DFT results

We ran r2SCAN meta-GGA on MoCo2Al2Ge3 in P-1 and found that its atomic volume is 14 A^3/atom.
As measured, Ta3Au (Pm-3n) has a volume of 17.78 Å³/atom (diffraction). We ran GGA-PBE on A15 Ta3Au in Pm-3n and found that its atomic volume is 18 A^3/atom.
When Ac₂PdTl₄In₄ in P4/mmm, #123 is calculated with r2SCAN meta-GGA, the atomic volume is 28 A^3/atom.
When NiCu₂Pt in F-43m, #216 is calculated with MACE-MPA-0 (machine-learned potential), the atomic volume is 13 A^3/atom.
Experiment gives Gd(OH)3 (P63/m) a volume of 9.00 Å³/atom (diffraction). We ran r2SCAN+rVV10 on hexagonal Gd(OH)₃ and found that its atomic volume is 9 A^3/atom.
When KYS2 (R-3m) is measured, the volume is 25.54 Å³/atom (293 K, diffraction). When KYS₂ in R-3m, #166 is calculated with r2SCAN meta-GGA, the atomic volume is 26 A^3/atom.
We ran GGA-PBE on LaHfNbO₆ in C2, #5 and found that its atomic volume is 14 A^3/atom.
We ran r2SCAN meta-GGA on Sc₆Rh₈Pt₈Si₇ in Fm-3m, #225 and found that its atomic volume is 15 A^3/atom.
Experiment gives In (I4/mmm) a volume of 26.14 Å³/atom (diffraction). When In in I4/mmm, #139 is calculated with GGA-PBE, the atomic volume is 27 A^3/atom.
When MgMn₂NiP₂ in P-4m2, #115 is calculated with r2SCAN meta-GGA, the atomic volume is 15 A^3/atom.
As measured, Li2Te (Fm-3m) has a volume of 22.93 Å³/atom (diffraction). We ran r2SCAN meta-GGA on antifluorite Li₂Te in Fm-3m, #225 and found that its atomic volume is 23 A^3/atom.
Measurements on unstrained ZnS (F-43m) find a volume of 19.78 Å³/atom (diffraction). We ran Stillinger-Weber (force field) on cubic ZnS (+1.6% biaxial strain in the (001) plane) and found that its atomic volume is 20 A^3/atom.
When NbAl in P-3m1 is calculated with SevenNet-l3i5 (machine-learned potential), the atomic volume is 17 A^3/atom.
In experiments on AlSb (F-43m), the volume is 28.86 Å³/atom (diffraction). When AlSb is calculated with GGA-PBEsol, the atomic volume is 29 A^3/atom.
In the lab, NaSbF6 (Fm-3m) at ambient pressure shows a volume of 17.13 Å³/atom (diffraction). We ran GGA-PBEsol on NaSbF6 in Fm-3m (at 10 GPa) and found that its atomic volume is 15 A^3/atom.
We ran r2SCAN+rVV10 on NaGeSbTe₃ in P3m1, #156 and found that its atomic volume is 30 A^3/atom.
In experiments on ZnCu (Pm-3m), the volume is 12.77 Å³/atom (diffraction). We ran GGA-PBEsol on B2 ZnCu and found that its atomic volume is 12 A^3/atom.
As measured, Au (Fm-3m) has a volume of 16.88 Å³/atom (293 K, diffraction). We ran MS2 on Au and found that its atomic volume is 17 A^3/atom.
We ran r2SCAN meta-GGA on HfRuSn in P-62m, #189 and found that its atomic volume is 18 A^3/atom.
Measurements on CdS (F-43m) find a volume of 24.81 Å³/atom (diffraction). We ran PET-OMat-S+D3(BJ) (machine-learned potential) on zinc-blende CdS and found that its atomic volume is 25 A^3/atom.
As measured, BaMg2Sb2 (P-3m1) has a volume of 31.92 Å³/atom (diffraction). When BaMg2Sb2 in P-3m1 is calculated with PET-MAD-S 1.6 (machine-learned potential), the atomic volume is 33 A^3/atom.
We ran r2SCAN+rVV10 on NaNi₃O₆Br in P1, #1 and found that its atomic volume is 13 A^3/atom.
When YAuAl₃ in I4mm, #107 is calculated with r2SCAN meta-GGA, the atomic volume is 19 A^3/atom.
When PdCu₄Zn₂ in C2/m, #12 is calculated with r2SCAN meta-GGA, the atomic volume is 13 A^3/atom.
We ran r2SCAN meta-GGA on CaY₅As₄ in P-3m1, #164 and found that its atomic volume is 28 A^3/atom.
When IrTe₂I in Pca2₁, #29 is calculated with r2SCAN+D4, the atomic volume is 28 A^3/atom.
We ran PET-OMat-S (machine-learned potential) on NaFeAs in P4/nmm, #129 and found that its atomic volume is 18 A^3/atom.
We ran SevenNet-l3i5 (machine-learned potential) on SnSi₃O₈ in C2, #5 and found that its atomic volume is 16 A^3/atom.
In experiments on K2HgO2 (I4/mmm), the volume is 21.42 Å³/atom (diffraction). When K₂HgO₂ in I4/mmm, #139 is calculated with PET-OMAD-S (machine-learned potential), the atomic volume is 21 A^3/atom.
We ran SevenNet-l3i5+D3(BJ) (machine-learned potential) on NaLaPb₂O₆ in I-42m, #121 and found that its atomic volume is 15 A^3/atom.
When TaTiC₂ in R-3m, #166 is calculated with PET-OMAD-S (machine-learned potential), the atomic volume is 10 A^3/atom.
In the lab, Rb2AgNbS4 (Fddd) shows a volume of 29.60 Å³/atom (diffraction). When Rb₂AgNbS₄ in I-4, #82 is calculated with r2SCAN meta-GGA, the atomic volume is 30 A^3/atom.